| compound | space group | system | theory | volume [Å³ per atom] | experiment |
|---|---|---|---|---|---|
| Lu2SbSe3I3 | Cm | - | rev-vdW-DF2 | 33.8 | - |
| rammelsbergite (nickel diarsenide) | - | - | DFT-PBE | 16.7 | volume = 16.29 Å³/atom (diffraction) |
| zinc blende cadmium sulfide | F-43m, #216 | - | DFT-PBE | 25.9 | volume = 24.81 Å³/atom (diffraction) |
| tin monosulfide | P42/mmc, #131 | - | DFT-r2SCAN | 26.3 | SnS (Pnma): volume = 24.54 Å³/atom (diffraction) |
| FeZrCl6 | C2/c | - | r²SCAN+U+rVV10 | 25.1 | FeZrCl6 (P-31c): volume = 25.20 Å³/atom (diffraction) |
| LaMgNSe | P3m1 | - | DFT-r2SCAN | 21.8 | - |
| Li2SO4·H2O | P21, #4 | - | DFT-PBE | 10.8 | volume = 10.33 Å³/atom (diffraction) |
| BaFe2O5Sm | P4/mmm, #123 | - | DFT-r2SCAN | 13.0 | - |
| potassium dichloroiodate | Amm2, #38 | - | DFT-r2SCAN | 39.1 | KICl2 (P21/c): volume = 33.47 Å³/atom (diffraction) |
| Ti2Pt2In | P4/mbm | - | DFT-r2SCAN | 17.1 | - |
| Pb2ZrTiO6 | I4mm | -0.8% biaxial strain in the (001) plane | PET-MAD-S 1.6 (machine-learned potential) | 13.5 | - |
| calcium iodide | Fd-3m, #227 | - | r²SCAN+rVV10 | 40.9 | - |
| lanthanum manganite | Pnma, #62 | - | r²SCAN+U | 12.1 | volume = 12.14 Å³/atom (diffraction) |
| Cl5Pb2Rb | I4/mcm, #140 | - | DFT-PBEsol | 28.1 | - |
| graphite (C) | P63/mmc | +2.4% biaxial strain in the (0001) plane | rev-vdW-DF2 | 9.1 | unstrained C (P63/mmc): volume = 8.82 Å³/atom (diffraction) |
| Cl6Li2Si | Fm-3m, #225 | - | DFT-r2SCAN | 22.5 | - |